First-principles data

hybrid DFT (HSE06) predicts that holes trapped by the film itself in InGaZnO$_{4}$ glass (mean over sites) (remark: this method missed its lab check; a learned potential made the glass; only 1 of 6 sites gave a value) has a vertical charge transition level above the VBM, charge +1 to +2 of -0.69 eV and a vertical defect level below E$_{c}$, charge state +1 to +2 of 3.39 eV.
DFT (r2SCAN) predicts that LuAlO3 (space group I4/mcm) has an average Bader charge of Lu of 2.22 e, an average Bader charge of Al of 2.60 e and an average Bader charge of O of -1.61 e.
hybrid DFT (HSE06) gives the tetragonal Sr$_{4}$SnP(101) surface (space group P4/mmm) (4.4 Å film) (remark: doubtful: it includes the strain energy of another functional's geometry) a surface energy γ of 0.4 J/m2.
r2SCAN + SOC gives hole-type charge carriers in monoclinic SiP$_{2}$O$_{7}$ (remark: The holes are so heavy that they may hop rather than move in bands, which the calculation assumes) a thermoelectric power (TEP) at 900 K with doping of 1e+18 per cubic centimetre of 792 μV K⁻¹, a thermoelectric power (TEP) at 900 K with doping of 1e+19 per cubic centimetre of 594 μV K⁻¹, a thermoelectric power (TEP) at 900 K with doping of 1e+20 per cubic centimetre of 395 μV K⁻¹ and a thermoelectric power (TEP) at 900 K with doping of 1e+21 per cubic centimetre of 193 μV K⁻¹.
hybrid DFT (HSE06) predicts that Li on Sr's site in Sr3ZnPtO6 (space group R-3c) (remark: further charges may be stable) has an acceptor level (0/-1) above E$_{v}$ of 0.49 eV and an acceptor level (0/-1) below E$_{c}$ of 3.90 eV.
DFT (r2SCAN) gives hexagonal BiSc$_{3}$Te$_{2}$ (space group P6$_{3}$/mmc) a mass per unit volume of 6.27 g/cm³, a decomposition energy (negative if stable) of -4 meV/atom, an atomisation energy per atom of 4.34 eV atom⁻¹ and an electronic DOS g(E$_{F}$) of 0.47 per eV per atom.
r2SCAN+rVV10 predicts that IrSb (space group P63/mmc) has a work of adhesion W$_{ad}$ on MgO(001) (r2SCAN+rVV10) of 0.37 J/m2.
r2SCAN + SOC predicts that electrons in the conduction band of tetragonal Zn$_{2}$SnSiP$_{4}$ (space group I-4) has a thermoelectric power (TEP) at 300 K with doping of 1e+18 per cubic centimetre of -392 μV K⁻¹, a thermoelectric power (TEP) at 300 K with doping of 1e+19 per cubic centimetre of -205 μV K⁻¹, a thermoelectric power (TEP) at 300 K with doping of 1e+20 per cubic centimetre of -82 μV K⁻¹ and a thermoelectric power (TEP) at 300 K with doping of 1e+21 per cubic centimetre of -54 μV K⁻¹.
DFT (r2SCAN) predicts that orthorhombic CaBi$_{4}$Ti$_{4}$O$_{15}$ (space group Cmc2$_{1}$) has a shear modulus of 58.8 GPa, a modulus of elasticity in tension of 146 GPa, a ν of 0.24, a mass per unit volume of 7.19 g/cm³, a bulk modulus (K) of 91.5 GPa and an A$_{U}$ of 0.55.
DD-RSH-CAM with spin-orbit coupling predicts that monoclinic Rb$_{2}$GeSe$_{3}$ (space group C2/m) has a calculated bandgap energy of 3.5 eV.
hybrid DFT (HSE06) gives NpCo2Ge2 (space group I4/mmm) a near-E$_{F}$ spin polarization of 44.96 % and a maximum spin magnetic moment on a single atom of 3.419 μB.
r2SCAN+rVV10 with HSE06 band edges predicts that a Fm-3m PbS(100)/P6$_{3}$/mmc MoSe$_{2}$(0001) heterostructure has a valence band offset of PbS with respect to MoSe$_{2}$ of 0.898 eV.
DFT (r2SCAN) predicts that rhombohedral Ba$_{3}$W$_{2}$O$_{9}$ (space group R-3m) has a calculated minimum vertical gap between the valence and conduction bands of 3.18 eV and a calculated electronic band gap E$_{g}$ with SOC included of 3.09 eV.
hybrid DFT (HSE06) predicts that trigonal AuNi$_{8}$CuSn$_{2}$ (space group P3m1) has an average DOS within approximately ±0.4 eV of the Fermi level of 0.533 states/eV per atom.
DFT (r2SCAN) predicts that the hexagonal EuAg$_{5}$(10-10) surface (space group P6/mmm) (Ag-terminated, with 2 Ag beneath and, on the other side, EuAg-terminated, with Ag beneath) has an averaged surface energy E$_{surf}$ of 0.84 J/m2 and a tensile surface stress averaged over both faces and all in-plane directions of 0.8 N/m.
HSE06 + SOC predicts that holes in TeSe2 (space group R-3m) has a highest power factor normalised by the relaxation time at 300 K of 58 ×10¹⁰ W/(m K² s), a highest power factor normalised by the relaxation time at 600 K of 130 ×10¹⁰ W/(m K² s) and a highest power factor normalised by the relaxation time at 900 K of 170 ×10¹⁰ W/(m K² s).
DFT (r2SCAN) gives In3GaP4 (space group P-43m) a temperature coefficient of the conduction band edge at 300 K (fixed lattice) of -0.14 meV/K, a zero-point renormalization of the conduction band minimum at fixed lattice parameters of -22 meV and a CBM renormalization at 300 K without thermal expansion of -53 meV.
hybrid DFT (HSE06) gives a Rh-on-Zr substitution (RhZr) in ZrO$_{2}$ glass (mean over sites) (remark: this method missed its lab check; a learned potential made the glass; often inside a band) a vertical charge transition level above the VBM, charge -2 to -3 of 5.31 eV and a vertical defect level below E$_{c}$, charge state -2 to -3 of -0.15 eV.
DFT (r2SCAN) predicts that the orthorhombic Rb$_{2}$PtO$_{2}$(112) surface (space group Immm) has a surface energy γ of 0.6 J/m2.
r2SCAN + SOC predicts that hole-type charge carriers in cubic inverse perovskite Ca$_{3}$GeO (remark: The undoped crystal's own electrons and holes change the coefficient by 10 μV/K or more up to 10¹⁹ per cm³ at 600 K and up to 10¹⁹ at 900 K, and the second set's often at heavier doping and lower temperature too. Those values hang on the gap, and on giving electrons and holes the same relaxation time. r2SCAN usually makes a gap too narrow. HSE06 gives these bands a gap of 0.44 eV) has a thermoelectric power (TEP) at 600 K with doping of 1e+18 per cubic centimetre of 93 μV K⁻¹, a thermoelectric power (TEP) at 600 K with doping of 1e+19 per cubic centimetre of 219 μV K⁻¹ and a thermoelectric power (TEP) at 600 K with doping of 1e+20 per cubic centimetre of 110 μV K⁻¹.
r2SCAN+rVV10 predicts that the 119Sn Mössbauer spectrum of Rb2PbSn2S4 (space group C2/m) has a tin isomer shift referenced to SnO$_{2}$ or CaSnO$_{3}$ of 2.79 mm/s, a quadrupolar splitting for Sn of 1.12 mm/s, a V$_{zz}$(Sn) of -13.5 ×10²¹ V/m² and an asymmetry parameter η of the Sn EFG tensor of 0.02.
DFT (r2SCAN) predicts that KLaAg2I6 (space group R3) has an electron band mass of 0.62 m₀.
DFT (r2SCAN) predicts that Ca5Ga2As (space group I4/mcm) has a μ_As of 0.03 μB.
DFT (r2SCAN) predicts that the cubic Nb$_{3}$Mo(310) surface (space group Pm-3n) has a work function of 4.0 eV.
DFT (r2SCAN) predicts that Ni4AgZn5 (space group P4/mmm) has a V$_{zz}$(Ag) of 4.58 ×10²¹ V/m² and an asymmetry parameter η of the Ag EFG tensor of 0.00.
r2SCAN+rVV10 gives I41/amd YSi2(101) on P-3m1 BaMg2P2(0001), fit 3 a shortest interatomic distance across the interface of 2.70 Å and an interfacial dipole of -0.192 eV.
r2SCAN + SOC gives electrons in the conduction band of monoclinic YGeF$_{7}$ (space group P2$_{1}$) a thermoelectric power (TEP) at 300 K with doping of 1e+18 per cubic centimetre of -466 μV K⁻¹, a thermoelectric power (TEP) at 300 K with doping of 1e+19 per cubic centimetre of -271 μV K⁻¹, a thermoelectric power (TEP) at 300 K with doping of 1e+20 per cubic centimetre of -105 μV K⁻¹ and a thermoelectric power (TEP) at 300 K with doping of 1e+21 per cubic centimetre of -22 μV K⁻¹.
When YbCl2 (Pbca) is measured, the volume is 25.61 Å³/atom (diffraction). MS2 predicts that orthorhombic YbCl$_{2}$ (space group Pbca) has an atomic volume of 25 Å³/atom.
r2SCAN+rVV10 gives RbAgThSe3 (space group Cmcm) a formation energy from the elements of -1.5 eV atom⁻¹.
r2SCAN+rVV10 predicts that monoclinic Cs$_{3}$ThU$_{2}$Te$_{6}$ (space group C2/m) has a magnitude of the Th spin magnetic moment with spin-orbit coupling of 0.17 μB, a magnitude of the U spin magnetic moment with spin-orbit coupling of 2.69 μB and a total spin moment M$_{spin}$ with spin–orbit coupling (SOC) of 6.57 μB per formula unit.
DFT (PBEsol) gives LaSc3O6 (space group R-3) a lowest zone-center optical phonon frequency (negative if imaginary) of 77.79 1/cm, an average ε$_{∞}$ of 4.503, a lattice thermal conductivity at 300 K, averaged over x, y and z of 4.461 W/m·K, a lattice contribution to the thermal conductivity normal to the c axis at 300 K of 4.976 W/m·K, a Tr(κ$_{L}$)/3 at 300 K with zero isotopic mass variance of 4.461 W/m·K and a polarization-averaged long-wavelength refractive index of 2.122.
DFT (r2SCAN) gives monoclinic TaMo$_{5}$ (space group P2/m) (-1% uniaxial strain along [100]) (remark: without LO-TO splitting) an ω$_{max}$(Γ) of 276 1/cm.